First-principles data

| compound | space group | experimental value | functional | result |
|---|---|---|---|---|
| GaYN₂ | #164 | - | HSE06+D3 | calculated smallest direct gap 3.221 eV |
| HfSn7B4N4 | Cm | - | DFT (PBEsol) | density of states within about 0.4 eV of the Fermi level 0.269 states/eV per atom |
| Ni₆GaGe | #123 | - | DFT (r2SCAN) | mean interband ε2 from 800 to 2500 nm 66 |
| WMo₃Se₂S₆ | #156 | - | r²SCAN and r²SCAN+rVV10 | electronic permittivity 11.8; ionic permittivity 0.14; refractive index 3.44; birefringence 1.409; reflectance below the gap 0.302; electronic polarisability 41.9 Å³ per formula unit |
| Ti₄RuS₈ | #12 | - | DFT (r2SCAN) | field gradient Vzz (Ru) 3.29 ×10²¹ V/m²; field gradient's asymmetry (Ru) 0.46; quadrupole coupling size (Ru) 36.6 MHz; highest NQR line (Ru) 10.6 MHz |
| LaIr₃ | #166 | a = 5.32, c = 26.34 Å (rhombohedral PuNi3 type, hexagonal setting, diffraction) | HSE06+D3 | lattice constant a 5.290 Å; lattice constant c 26.157 Å |
| MnAg₂Zn₄ | #65 | - | DFT (r2SCAN) | states at the Fermi level per eV per atom of its element (Mn 3d) 0.74; states at the Fermi level per eV per atom of its element (Ag 4d) 0.035; states at the Fermi level per eV per atom of its element (Zn 3d) 0.008 |
| BaReO₄ | #88 | - | r²SCAN shifted to the HSE06 gap | refractive index at 589 nm (across c) 2.24; refractive index at 589 nm (along c) 1.90 |
| Mg2Cu | P4/mmm | Mg2Cu (Fddd): volume = 18.22 Å³/atom (diffraction) | WC | volume 19.7 Å³/atom |
| calcite lutetium orthoborate | - | - | GW (G₀W₀@r²SCAN) | calculated band gap 8.00 eV |
| Ag5Te4 | I4/m | - | DFT (r2SCAN) | electrons per atom (filled shells, Ag 4d) 9.8; band centre from the Fermi level (filled shells, Ag 4d) -4.67 eV; electrons per atom (filled shells, Te 5s) 1.9; band centre from the Fermi level (filled shells, Te 5s) -11.31 eV; electrons per atom (filled shells, Te 5p) 4.5; band centre from the Fermi level (filled shells, Te 5p) -2.74 eV |
| Sr₄ZnFe₃O₁₂ | #229 | - | hybrid DFT (HSE06) | calculated gap of one spin 2.30 eV |
| NbFe₂B₄ | #71 | - | DFT (r2SCAN) | unscreened plasma energy of free electrons 3.14 eV; lowest plasmon 23.85 eV; sunlight absorbed by an opaque piece 45 %; daylight through a 10 nm film 21 %; mean interband ε2 from 800 to 2500 nm 36 |
| SrNpVO6 | P312 | - | DFT (r2SCAN) | formation energy -3.02 eV/atom |
| Sc2AlN | P63/mmc | - | DFT (r2SCAN) | mean Bader charge (Sc) 1.59 e; mean Bader charge (Al) -1.19 e; mean Bader charge (N) -1.98 e |
| LaMn2P2 | I4/mmm | - | DFT (r2SCAN) | plasma frequency 2.14 eV; rms Fermi velocity 2.71 ×10⁵ m/s; resistivity times mean free path 31.4 ×10⁻¹⁶ Ω m²; lowest plasma frequency 1.48 eV; highest plasma frequency 2.40 eV; resistivity times mean free path along best axis 26.5 ×10⁻¹⁶ Ω m² |